DFT results

cubic zirconium(III) nitride by r²SCAN => average volume per atom 12.1 Å^3/atom; vs observed: volume = 11.99 Å³/atom (diffraction)
PdGeS3 (C2/m) by r²SCAN+rVV10 => average volume per atom 21.4 Å^3/atom
Tl4SnTe3 (R-3m) by r²SCAN+rVV10 => average volume per atom 33.8 Å^3/atom; vs observed: Tl4SnTe3 (I4/mcm): volume = 31.84 Å³/atom (diffraction)
rock-salt AgCl (Fm-3m), at 2 GPa by GFN1-xTB (tight binding) => average volume per atom 21.1 Å^3/atom; vs observed: AgCl (Fm-3m) at ambient pressure: volume = 21.33 Å³/atom (diffraction)
Sr3Mn2O8 (Imm2) by r²SCAN+U => average volume per atom 14.2 Å^3/atom
yttrium hypocarbide (R-3m), at 6 gigapascals by r²SCAN => average volume per atom 21.4 Å^3/atom; vs observed: Y2C (R-3m) at ambient pressure: volume = 22.71 Å³/atom (diffraction)
Na4NiOF4 (R-3m) by r²SCAN+U => average volume per atom 11.5 Å^3/atom
BaMn2Sb2 (I4/mmm), +1.2% uniaxial deformation along [110] by MACE-MPA-0 (machine-learned potential) (remark: not the ground state) => average volume per atom 26.3 Å^3/atom